formula & space group & case & theory & remark & result & lab value \\
\hline
monoclinic Sc$_{7}$C$_{5}$ & C2/m & - & r2SCAN meta-GGA & - & Sc 3d PDOS at E$_{F}$ (states/eV/Sc atom) 0.57; C 2p PDOS at E$_{F}$ (states/eV/C atom) 0.062 & - \\
CaIr2Ge2 & I4/mmm & electrons & r²SCAN with spin–orbit coupling & The undoped crystal's own electrons and holes change the coefficient by 10 μV/K or more up to 10²¹ per cm³ at 300 K, up to 10²¹ at 600 K and up to 10²¹ at 900 K, and the second set's often at heavier doping and lower temperature too. Those values hang on the overlap, and on giving electrons and holes the same relaxation time & maximum power factor divided by relaxation time at room temperature 0.016 ×10¹⁰ W/(m K² s); maximum power factor divided by relaxation time at 600 K 0.078 ×10¹⁰ W/(m K² s); maximum power factor divided by relaxation time at 900 K 0.20 ×10¹⁰ W/(m K² s) & - \\
cubic NiMn$_{2}$S$_{4}$ & Fd-3m & - & r2SCAN meta-GGA & - & η of the EFG at S 0.00; magnitude of C$_{Q}$(S) 2.03 MHz; highest-frequency S NQR line 1.02 MHz & - \\
trigonal Ag$_{2}$TiF$_{6}$ & P-31m & holes in the valence band & r²SCAN with spin–orbit coupling & The holes are so heavy that they may hop rather than move in bands, which the calculation assumes & Seebeck coefficient at 900 K and a carrier concentration of 1e+18 cm⁻³ 922 μV/K; Seebeck coefficient at 900 K and a carrier concentration of 1e+19 cm⁻³ 724 μV/K; Seebeck coefficient at 900 K and a carrier concentration of 1e+20 cm⁻³ 526 μV/K; Seebeck coefficient at 900 K and a carrier concentration of 1e+21 cm⁻³ 326 μV/K & - \\
YAsSe & Pnma & (010) surface, 9.6 Å film & vdW-DF & doubtful: it includes the strain energy of another functional's geometry & surface energy γ 1.07 J m-2 & - \\
monoclinic In$_{4}$AlGaP$_{4}$Sb$_{2}$ & Cm & - & HSE06@PBE & - & calculated VBM–CBM gap 1.12 eV & - \\
orthorhombic Cu$_{2}$Ag$_{6}$In & Immm & - & DFT (PBEsol) & - & N(E) within ~0.2 eV of E$_{F}$ 0.304 states/eV per atom; arithmetic mean of the Voigt and Reuss shear moduli 29.82 GPa; E$_{Hill}$ 82.56 GPa; Poisson's ratio from the Hill-averaged bulk and shear moduli 0.384; v$_{L}$ (polycrystal) 3.937 km/s; isotropic aggregate V$_{S}$ 1.707 km/s & - \\
tetragonal YRuPtGe$_{2}$ & I-4m2 & - & r2SCAN meta-GGA & - & zz component of the Y electric-field-gradient tensor in its principal axis system -3.31 ×10²¹ V/m²; η of the EFG at Y 0.00; zz component of the Ru electric-field-gradient tensor in its principal axis system -3.90 ×10²¹ V/m²; η of the EFG at Ru 0.00; magnitude of C$_{Q}$(Ru) 43.4 MHz; highest-frequency Ru NQR line 13.0 MHz & - \\
monoclinic Li$_{2}$MoO$_{3}$ & C2/m & - & r²SCAN+U shifted to the HSE06 gap & - & calculated onset–gap separation (E$_{onset}$ − E$_{gap}$) 0.47 eV; photon energy hν at the 10 per micron onset of direct absorption 3.74 eV; absorption coefficient at 589 nm from direct transitions 2.8 per μm; theoretical maximum power conversion efficiency of a 0.5 μm thick solar cell from direct absorption 14.7 % & - \\
Sc5CO5 & C2/m & - & r²SCAN with the coupling to phonons & - & electronic heat capacity coefficient calculated with r2SCAN, after any correction for spin-orbit interaction 5.85 mJ/(mol K²) & - \\
trigonal Sr$_{3}$PdSn$_{3}$Bi$_{2}$ & P31m & - & MS1 & - & N(E) within ~0.4 eV of E$_{F}$ 0.461 states/eV per atom & - \\
cubic AcAlO$_{3}$ & Pm-3m & - & HSEsol & - & calculated VBM–CBM gap 5.50 eV & - \\
orthorhombic Ag(NH$_{3}$)$_{2}$F·2NH$_{3}$ & Pnna & - & r²SCAN+rVV10 & - & F 2p PDOS per atom integrated over occupied states 5.7; barycentre of the filled part of the F 2p band referenced to the valence band edge E$_{v}$ -2.83 eV & - \\
Y2Co5B4 & Fmmm & - & r2SCAN meta-GGA & - & free-carrier plasma energy without interband screening 2.58 eV; lowest of the three principal unscreened plasma energies 2.22 eV; energy of the lowest-lying plasmon 16.34 eV; negative of the ratio of the real to the imaginary part of the permittivity at 633 nm 0.02; solar absorptance α$_{s}$ (opaque) 46 %; daylight transmission at 10 nm thickness 29 % & - \\
Mg5Pt4Cu & P4/mmm & - & r2SCAN meta-GGA & - & absorptive part of the interband relative permittivity at 3 eV 8.5; absorptive part of the interband relative permittivity at 5 eV 4.5 & - \\
cubic CaRh$_{3}$C & Pm-3m & - & r2SCAN meta-GGA & - & absorptive part of the interband relative permittivity at 0.5 eV 16; absorptive part of the interband relative permittivity at 0.75 eV 11; absorptive part of the interband relative permittivity at 1 eV 17; absorptive part of the interband relative permittivity at 1.25 eV 24; absorptive part of the interband relative permittivity at 1.5 eV 29; absorptive part of the interband relative permittivity at 2 eV 28 & - \\
C20H20S2 & P-1 & at 0.5 GPa & rVV10 & doubtful: it relaxed to a cell whose proportions differ from the given one's by over 8% & V/N 9.0 Å^3/atom & C20H20S2 (P-1) at ambient pressure: volume 10.03 Å³/atom (300 K, diffraction) \\
Ti3Pd3Ge2Si & P-62m & - & r2SCAN meta-GGA & - & C11 272 GPa; C12 115 GPa; C13 132 GPa; C33 222 GPa; C44 92.1 GPa & - \\
tetragonal ordered SrSe$_{0.25}$S$_{0.75}$ & P4/mmm & - & r²SCAN+rVV10 & - & hole effective mass in the ab plane 0.64 m₀; effective mass of holes in the c direction 2.5 m₀ & - \\
monoclinic Na$_{4}$Fe$_{2}$O$_{5}$(001) surface & P2$_{1}$/c & terminated by 2 Na, with 2 O beneath, from the bulk band edges & HSE06 hybrid DFT & - & CBM depth below vacuum 0.92 eV & - \\
rhombohedral Ti$_{3}$NbC$_{2}$ & R-3m & - & r2SCAN meta-GGA & - & density of electronic states at ε$_{F}$ 0.74 per eV per atom & - \\
tetragonal MgAg$_{2}$Ga$_{2}$ & I4/mmm & - & r2SCAN meta-GGA & - & free-carrier plasma energy without interband screening 7.67 eV; lowest of the three principal unscreened plasma energies 5.80 eV; energy of the lowest-lying plasmon 11.19 eV; negative of the ratio of the real to the imaginary part of the permittivity at 633 nm 0.99; solar absorptance α$_{s}$ (opaque) 21 %; daylight transmission at 10 nm thickness 20 % & - \\
hexagonal SmNiIn & P-62m & - & r2SCAN meta-GGA & - & free-carrier plasma energy without interband screening 3.52 eV; lowest of the three principal unscreened plasma energies 2.94 eV; energy of the lowest-lying plasmon 13.08 eV; solar absorptance α$_{s}$ (opaque) 43 %; daylight transmission at 10 nm thickness 21 %; width of the hyperbolic region 0.00 eV & - \\
tetragonal Ag$_{4}$Ga & I4/m & - & r2SCAN meta-GGA & - & zz component of the Ag electric-field-gradient tensor in its principal axis system 1.53 ×10²¹ V/m²; η of the EFG at Ag 0.32; zz component of the Ga electric-field-gradient tensor in its principal axis system 0.77 ×10²¹ V/m²; η of the EFG at Ga 0.00; magnitude of C$_{Q}$(Ga) 3.17 MHz; highest-frequency Ga NQR line 1.58 MHz & - \\